Simulation summary

| formula | space group | system | expt. | method | remark | theoretical band-gap energy [eV] |
|---|---|---|---|---|---|---|
| LaGa2AlS6 | C2/c | - | - | HSE06 | - | 3.23 |
| Sr2ReO4 | I4/m | - | - | HSE06 | - | 1.99 |
| ScCo4Cu | F-43m | - | - | r2SCAN | - | 0.00 |
| Li2Ag3NpS6 | C2/m | - | - | r2SCAN | - | 0.00 |
| GeTiO4 | Cc | - | - | DD-r2SCANH | - | 8.48 |
| Zr3IrGa5(10-10) surface | P-62m | d_slab = 23.0 Å | - | HSE06 | - | 0.00 |
| YAlS3 | Pnma | - | - | r2SCAN | - | 2.47 |
| silicon phosphide | P-3m1 | - | SiP (Cmc21): band gap 1.71 eV | TASK | - | 1.12 |
| C2H8N2 | P21/c | - | - | r2SCAN+D3(BJ) | - | 4.82 |
| Sr2Pt4Bi3Sb | P-4m2 | - | - | r2SCAN+rVV10 | - | 0.00 |
| YPd8Ag2 | C2/m | - | - | r2SCAN | - | 0.00 |
| Mg7Zn8AlOF31 | Cmm2 | - | - | HSE06 | - | 4.95 |
| CsK2NpO5 | Immm | - | - | HSE06 | - | 3.10 |
| LaY2B6 | R-3m | +2% isotropic strain within the (0001) plane | - | r2SCAN | - | 0.00 |
| CdZnSe2 | P3m1 | - | CdZnSe2 (alloy, F-43m): band gap 2.1 eV (experimental value quoted from Adachi's 2009 compilation) | r2SCAN+rVV10 | - | 1.22 |
| mercury(I) fluoride | I4/mmm | - | - | HSE06+D3 | doubtful: two programs disagree under rVV10 | 2.50 |
| NaTl2WF6 | C2/m | - | - | HSE06 | - | 1.90 |
| TaNF2 | P4/nmm | - | - | r2SCAN+rVV10 | - | 2.16 |
| lanthanum oxynitrate | Pcca | - | - | HSE06 | - | 4.61 |
| Co4P6N12S | I-43m | - | - | evGW0@r2SCAN | not the ground state | 4.38 |
| Ni3In | P63/mmc | - | band gap 0 eV (a metal, no gap) | HSE06 | - | 0.00 |
| ZnS | R3m | +4.5% biaxial strain in the (0001) plane | unstrained ZnS (phase not stated): band gap 3.54 eV (298 K) | PBEsol | - | 1.69 |
| HfSn3S3Se5 | P3m1 | ε = +1.5% along [11-20], all other strain components zero | - | LDA | - | 0.37 |
| AuSbS2 | P21/c | - | - | HSE06 | - | 2.21 |